First-principles data

As2O [Pmmn, orthorhombic] was studied in DFT (r2SCAN), where its volume equals 22.5 Å³ per atom.
Within VASP (PBEsol with hybrid band edges), lithium-doped CuI with a dopant concentration of 10^16 cm⁻³, grown at 225 °C and anion share 0.7 is found to have a log10 of the holes per cm³ of 18.65, an acceptor level of 0.150 eV, a log10 of the compensating charge per cm³ of 16.84 and a supersaturation of -0.516 eV.
Within PET-OMAD-S (machine-learned potential), alpha-Sn [Fd-3m, cubic] is found to have a bulk modulus of 42 GPa. Experimentally, Sn (Fd-3m) has a bulk modulus of 43 GPa (diamond cubic (alpha)).
BaCa2Au4 [Immm] was studied in DFT-PBE, where its density equals 8.73 g/cm³, its energy above competing phases equals -1 meV/atom, its cohesive energy equals 3.34 eV/atom and its states at Fermi level equals 0.41 per eV per atom.
Pd2TeI2 [I41/amd, tetragonal] was studied in r²SCAN+rVV10, where its formation energy equals -0.16 eV per atom.
MnTiN2 (manganese titanium nitride) [Pna21, orthorhombic] was studied in DFT (r2SCAN), where its calculated least direct gap equals 1.52 eV.
Within CHGNet 0.3.0 (machine-learned potential), the (110) surface plane of Fe3CoB2 (iron cobalt boride) [Fmm2, orthorhombic] (7.2 Å film) is found to have a surface energy of 1.47 J/m².
Li2CdZnP2 (lithium cadmium zinc phosphide) [P-4m2, tetragonal] was studied in at 0 K, r²SCAN, where its largest clamped Pockels coefficient r equals 6.09 pm/V, its largest clamped n³r equals 165.4 pm/V and its clamped n³r over the permittivity along the field in the best direction equals 10.49 pm/V.
Within r²SCAN+U, CuMnO2 [C2/c] is found to have a volume of 11.4 Å³ per atom. Experimentally, CuMnO2 (C2/m) has a volume of 11.38 Å³/atom (diffraction).
Zr2RuB (zirconium ruthenium boride) [P63/mmc, hexagonal] was studied in DFT (r2SCAN), where its elastic constant C33 equals 272.6 GPa, its elastic constant C44 equals 70.23 GPa, its Poisson's ratio (Hill average) equals 0.370, its longitudinal speed of sound in a polycrystal equals 5.327 km/s, its transverse speed of sound in a polycrystal equals 2.417 km/s and its elastic Debye temperature equals 318.9 K.
Na2LiScP2 (sodium lithium scandium phosphide) [Ibam, orthorhombic] was studied in HSEsol, where its volume equals 21.2 Å³ per atom.
Within DFT (r2SCAN), the Rh-Zn-Al compound RhZnAl [I4mm, tetragonal] is found to have a volume of 13.7 Å³ per atom.
Within DFT-PBE, the Co-Cu compound CoCu3 [Fm-3m, cubic] is found to have a magnetic moment of 0.39 μB per atom.
CuNi3In2 [P-6m2] was studied in DFT-PBE, where its density of states within about 0.2 eV of the Fermi level equals 0.495 states/eV per atom.
Within r²SCAN+rVV10, CsIn3Te5 [Cm] is found to have a calculated band gap of 0.88 eV.
Within hybrid DFT (HSE06), Li2Mn2OS2 [I4/mmm] is found to have a calculated band gap of 2.70 eV.
Within DFT-PBEsol, RbAu2Si2 (rubidium gold silicide) [I4/mmm, tetragonal] is found to have a density of 8.59 g/cm³ and a states at Fermi level of 0.49 per eV per atom.
MnNiSi (manganese nickel silicide) [P63/mmc, hexagonal] was studied in r²SCAN+rVV10, where its formation energy equals -0.47 eV per atom.
NbVO4 (niobium vanadium oxide) [I41md, tetragonal] was studied in r²SCAN+rVV10, where its formation energy equals -2.87 eV per atom.
Within r²SCAN+rVV10, Zn2AlAsSe2 [Imm2, orthorhombic] is found to have a mass of the electrons' large polaron of 0.139 mₑ, a Fröhlich coupling α of the electrons of 0.30, a binding of the electrons' large polaron of 10.3 meV and a mean energy of the longitudinal polar phonons of 34 meV.
Ni6Fe3Si3O16 [R3m, rhombohedral] was studied in DFT (r2SCAN), where its calculated band gap equals 0.00 eV.
Within DFT (r2SCAN), VMoSi4 (vanadium molybdenum silicide) [P4/mmm, tetragonal] is found to have a volume of 13.0 Å³ per atom.
KTl2(CO3)Cl [P63/mmc] was studied in r²SCAN+rVV10, where its volume equals 19.5 Å³ per atom.
Cs2NaTiF6 [R-3m] was studied in DFT-PBE, where its calculated band gap equals 0.30 eV.
Within hybrid DFT (HSE06), Hg2P3Cl [C2/c] is found to have a calculated band gap of 1.71 eV.
CaHfPt2Sb2 [P-4m2] (gap: HSE06, wavelength: 589, thickness: 500) was studied in r²SCAN with independent particles and HSE06's gap, where absorption reaches 1 per μm (remark: by direct transitions alone, 0.18 eV above the indirect gap), where its photon energy at which absorption reaches 1 per μm equals 1.11 eV.
Within GW (G₀W₀@PBE), sphalerite (ZnS) (+0.75% uniaxial strain along [111]) is found to have a calculated band gap of 3.35 eV. In experiments on unstrained ZnS (sphalerite, F-43m), the band gap is 3.6 eV.
Within DFT (r2SCAN), the Rh-Zn compound RhZn2 [P4/mmm, tetragonal] is found to have a density of 7.88 g/cm³, an energy above competing phases of 77 meV/atom, a cohesive energy of 3.15 eV/atom and a states at Fermi level of 0.26 per eV per atom.
Within hybrid DFT (HSE06), MgWO4 [C2/m] is found to have a calculated band gap of 5.87 eV. When MgWO4 (wolframite, monoclinic, P2/c) is measured, the band gap is 4.06 eV.
A vanadium dopant on a Nb site in NbMoS4 (niobium molybdenum sulfide) [P-6m2, hexagonal] (1 in 4) was studied in PET-OMat-S (machine-learned potential) (remark: doubtful: it includes the strain energy of another functional's geometry), where its substitution energy equals 0.43 eV.
K2PdTe (potassium palladium telluride) [Cmcm, orthorhombic] was studied in hybrid DFT (HSE06), where its calculated band gap equals 1.48 eV.
Within DFT-PBE, InAlO3 (indium aluminum oxide) [P63/mmc, hexagonal] is found to have a formation energy of -2.23 eV per atom.